Computed values

At the r²SCAN with HSE06 band edges level, interstitial O in Ag2SeO3 in P21/c (remark: further charges may be stable) shows a (0/2−) charge transition level above the VBM of 2.47 eV and a (0/2−) charge transition level below the CBM of 0.88 eV.
According to r²SCAN+rVV10, CsPrS2 in P6_3/mmc has a compression modulus of 43 GPa.
According to r²SCAN+rVV10, C10H18Cl3EuN2O5 in P-1 has an energy above the convex hull of 137 meV per atom, an atomisation energy per atom of 4.49 eV/atom and a calculated density of 2.03 g/cm3.
At the r²SCAN+rVV10 level, C5H6OS2 in P21/c shows an atomic volume of 10.8 Å³/atom. Experiment gives it a volume of 11.41 Å³/atom (100 K, diffraction).
At the r²SCAN with HSE06 band edges level, a P(i) center in CaCuP in P6_3/mmc (at the allowed chemical potentials that minimize its formation energy) (remark: further charges may be stable) shows an E_f(q = 0, E_F = E_VBM) of 1.32 eV, an E_f(q = -1, E_F = E_VBM) of 1.33 eV, an E_f(q = -2, E_F = E_VBM) of 1.95 eV and an E_f(q = -3, E_F = E_VBM) of 2.73 eV.
At the r2SCAN meta-GGA level, Ga7P5As2 in R3m shows a static ε_r of 11.9.
At the r2SCAN meta-GGA level, VCrCoIr in Pmmm shows an average interband contribution to Im(ε) in the 800–2500 nm range of 50.
At the r2SCAN meta-GGA level, SrNiRhSn2 in P4/nmm shows an unscreened Drude plasma energy of 3.92 eV, an unscreened plasma energy (minimum over polarisation directions) of 3.32 eV, a first (lowest) plasmon energy of 13.07 eV, a localized surface plasmon resonance quality factor −ε_1/ε_2 at 633 nm of 0.46, a fraction of incident sunlight absorbed by an opaque specimen of 40 % and a VLT (10 nm film) of 37 %.
According to r²SCAN with HSE06 band edges, amorphous HfSiO4 with a crystalline MoTa metal gate, interfacial oxygen 2 nm⁻² (remark: a learned potential made the glass; doubtful) has a hole injection barrier of 4.341 eV.
According to r2SCAN meta-GGA, Y3Cu4Zn4 in Immm has an Y 4d orbital occupancy per atom of 2.4, a mean energy of the filled yttrium 4d states measured from the Fermi level of -2.12 eV, a Cu 3d orbital occupancy per atom of 9.7, a mean energy of the filled copper 3d states measured from the Fermi level of -3.24 eV, a Zn 3d orbital occupancy per atom of 10 and a mean energy of the filled zinc 3d states measured from the Fermi level of -7.36 eV.
At the r²SCAN+rVV10 level, Sn3S2Cl2 in C2/m shows an energy above the convex hull of 55 meV per atom, an atomisation energy per atom of 3.50 eV/atom, a calculated density of 4.34 g/cm3 and a formation energy with SOC of -0.754 eV/atom.
At the r²SCAN+U level, NiRhF4 in P-1 shows a hole effective mass at 4° from the a axis of 14 m_0.
According to r²SCAN+U, Rb2Fe(SO4)2·6H2O Tutton salt has a ⟨μ_spin(Fe)⟩ including induced moments of 4 Bohr magnetons.
At the r²SCAN+rVV10 level, Rb2BiCuBr6 in Fm-3m shows an energy above the convex hull of 39 meV per atom, an atomisation energy per atom of 2.93 eV/atom, a calculated density of 4.76 g/cm3 and a formation energy with SOC of -1.171 eV/atom.
At the r2SCAN meta-GGA level, Zr4C3N in R-3m shows a calculated density of 6.70 g/cm3, an energy relative to competing phases of 7 meV per atom, an atomisation energy per atom of 7.58 eV/atom and a Fermi-level density of states of 0.14 per eV per atom.
At the r2SCAN meta-GGA level, ordered In0.75Ga0.25P0.75As0.25 in Pm (under an applied pressure of 4 GPa) shows a lowest zone-center optical phonon frequency (negative if imaginary) of 52.99 1/cm.
According to r2SCAN meta-GGA, NaLiMnSe2 in P3m1 has a maximum spin moment within an atomic sphere of 4.24 Bohr magnetons.
According to r²SCAN+rVV10, PbUTe2O8 in P2_1/c has an electron band mass of 27.00 m_0.
At the WC level, Fe5Pt4Co in P4/mmm shows a calculated band gap E_g of 0.00 eV.
According to SevenNet-0 (machine-learned potential), ordered Mg0.25Cd0.75S0.25Se0.75 in P3m1 (biaxially strained by -4.5% in the (0001) plane, cell otherwise fixed) has a strain energy per atom of 40.20 meV per atom and a direction-averaged in-plane stress σ_ip (positive for tension) of -5.474 GPa.
At the r2SCAN meta-GGA level, pabstite (BaSnSi3O9) shows an atomic volume of 13.9 Å³/atom. As measured, it has a volume of 13.77 Å³/atom (diffraction).
According to HSE06 hybrid DFT, NiTeO4 in P2_1/c has a calculated band gap E_g of 2.68 eV.
At the r²SCAN+SOC level, TaNb5N3 in Cm shows a calculated band gap E_g of 0.00 eV.
According to r²SCAN+rVV10, CsLuHgTe3 in Cmcm has an unsigned quadrupole coupling constant (QCC) of Lu of 875 MHz and a highest-frequency Lu NQR line of 186 MHz.